DFT results

monoclinic Cu₄Hf₂Se₅S (Pm) / HSE06 / strong-absorption onset (α = 10 μm⁻¹) 1.982 eV / R(589 nm) 33.08 % / refractive index at 589 nm 3.631 / Im(ñ) at 589 nm 0.508 / refractive index at 193 nm 2.186 / Im(ñ) at 193 nm 1.608
hexagonal diamond Si / mBJ / strong-absorption onset (α = 10 μm⁻¹) 3.029 eV / R(589 nm) 32.42 % / refractive index at 589 nm 3.645 / Im(ñ) at 589 nm 0.000 / refractive index at 193 nm 1.121 / Im(ñ) at 193 nm 2.818 [experiment: Si (diamond, Fd-3m): refractive index 3.4975 (at 1350 nm)]
β-MgMoO4 (C2/m) / rSCAN / strong-absorption onset (α = 10 μm⁻¹) 4.358 eV / R(589 nm) 12.60 % / refractive index at 589 nm 2.100 / Im(ñ) at 589 nm 0.000 / refractive index at 193 nm 2.062 / Im(ñ) at 193 nm 0.724 [experiment: refractive index 1.82 (powder, at 589 nm, least principal value, grain immersion in white light)]
orthorhombic N (Immm), under 4.5 GPa / LAK / strong-absorption onset (α = 10 μm⁻¹) 7.846 eV / R(589 nm) 4.658 % / refractive index at 589 nm 1.550 / Im(ñ) at 589 nm 0.000 / refractive index at 193 nm 1.753 / Im(ñ) at 193 nm 0.000 [experiment: N2 (solid) at ambient pressure: refractive index 1.22 (at 488 nm, 60 K)]
tetragonal SbGaO₂Se (P4mm), (001) biaxial strain, ε∥ = +1.5%, ε⊥ = 0 / PBEsol / strong-absorption onset (α = 10 μm⁻¹) 2.166 eV / R(589 nm) 34.60 % / refractive index at 589 nm 3.809 / Im(ñ) at 589 nm 0.411 / refractive index at 193 nm 1.462 / Im(ñ) at 193 nm 1.974
Li2AgF3 (P-3m1) / LDA / strong-absorption onset (α = 10 μm⁻¹) 3.752 eV / R(589 nm) 9.496 % / refractive index at 589 nm 1.891 / Im(ñ) at 589 nm 0.000 / refractive index at 193 nm 1.293 / Im(ñ) at 193 nm 0.615
trigonal Ag₃AlGa₂S₆ (P31c) / PBEsol / strong-absorption onset (α = 10 μm⁻¹) 2.063 eV / R(589 nm) 34.52 % / refractive index at 589 nm 3.769 / Im(ñ) at 589 nm 0.529 / refractive index at 193 nm 2.364 / Im(ñ) at 193 nm 2.183
SrCaSe4 (P4/nbm) / LDA / strong-absorption onset (α = 10 μm⁻¹) 1.910 eV / R(589 nm) 38.42 % / refractive index at 589 nm 3.810 / Im(ñ) at 589 nm 1.270 / refractive index at 193 nm 2.114 / Im(ñ) at 193 nm 2.109